Calculated properties

* InAl$_{4}$Sb$_{5}$ in Imm2, tin substituting for indium, in the growth that favours it most: r2SCAN+rVV10 with HSE06 band edges formation energy with Fermi level at valence band top (charge +1) -0.29 eV, formation energy with Fermi level at valence band top (charge 0) 0.84 eV, formation energy with Fermi level at valence band top (charge -1) 2.23 eV
* Ga$_{3}$O$_{3}$(PO$_{4}$) in R3m, sulfur substituting for oxygen, site 9b at 0.21 0.79 0.77, in the growth that favours it most: r2SCAN with HSE06 band edges (remark: further charges may be stable) formation energy with Fermi level at valence band top (charge +4) -4.25 eV, formation energy with Fermi level at valence band top (charge +3) -2.71 eV, formation energy with Fermi level at valence band top (charge +2) -1.99 eV, formation energy with Fermi level at valence band top (charge 0) 1.50 eV
* ZnPd$_{2}$In in P4/mmm: HSE06 energy of formation -0.7 eV/atom
* Ti$_{2}$Ge in I4/mmm: r2SCAN mean Bader basin volume (Ti) 12.3 Å³, mean Bader basin volume (Ge) 24.2 Å³
* La5Sn3O in I4/mcm, (001) surface, ending in half a plane of SnO over 2 La: r2SCAN outer atoms move out from slab middle (Sn) -0.57 Å, outer atoms move out from slab middle (O) -0.31 Å
* Zr$_{6}$CuIn$_{2}$ in P$\bar{6}$2m: r2SCAN (remark: metallic, and in good metals electrons carry most of the heat) bulk over shear modulus 2.04, longitudinal sound speed 4.98 km/s, transverse sound speed 2.71 km/s, mean sound speed 3.02 km/s, Debye temperature 322 K, minimum lattice thermal conductivity 0.74 W/(m K)
* LaTaN$_{2}$O in Pmc2$_{1}$: r2SCAN lowest optical phonon at the zone centre (negative if imaginary) 68.00 cm⁻¹
* NiAs-type IrSn, at 600 K: r2SCAN frequency below which heat is carried (50%) 57 cm-1, frequency below which heat is carried (90%) 109 cm-1
* tetragonal CsO2 in I4/mmm: PBE+D3 lattice constant a 4.405 Å, lattice constant c 7.293 Å; vs experimental value: a = 4.469, c = 7.324 Å (295 K, synchrotron X-ray powder diffraction)
* Zn6TiO8 in Fm-3m: SevenNet-l3i5 (machine-learned potential) lowest optical phonon at the zone centre (negative if imaginary) 39.18 cm⁻¹
* Au$_{2}$RuO$_{5}$ in Pmmm: r2SCAN largest atomic moment 0.75 μB, magnetisation 0.00 T, size of the spin polarisation at Fermi level 0.00 %, lead of parallel spins over the best other order -62 meV per magnetic atom
* RbKTeO$_{4}$ in Ama2: r2SCAN shifted to the HSE06 gap refractive index at long wavelengths 1.62, electronic permittivity 2.62, refractive index at 589 nm 1.64, birefringence at long wavelengths 0.010, birefringence at 589 nm 0.010, Abbe number 37
* MgCr$_{2}$O$_{5}$ in Cmcm: r2SCAN+rVV10 density of states within about 0.4 eV of the Fermi level 0.265 states/eV per atom, spin polarisation near the Fermi level 100 %, largest spin moment on one atom 1.685 μB
* Li3EuMnN3 in R-3: r2SCAN electrons per atom (filled shells, Eu 5d) 1.2, band centre from the valence band top (filled shells, Eu 5d) -3.78 eV, electrons per atom (filled shells, Eu 4f) 6.8, band centre from the valence band top (filled shells, Eu 4f) -0.31 eV, electrons per atom (filled shells, Mn 3d) 5.3, band centre from the valence band top (filled shells, Mn 3d) -3.97 eV
* Ca2Ir2GaAl in Ibam: r2SCAN resistivity times mean free path along worst axis 45.4 ×10⁻¹⁶ Ω m²
* LaTeF in P6$_{3}$/mmc: r2SCAN electrons per atom (filled shells, Te 5p) 4.6, band centre from the valence band top (filled shells, Te 5p) -1.60 eV, electrons per atom (filled shells, F 2p) 5.5, band centre from the valence band top (filled shells, F 2p) -5.76 eV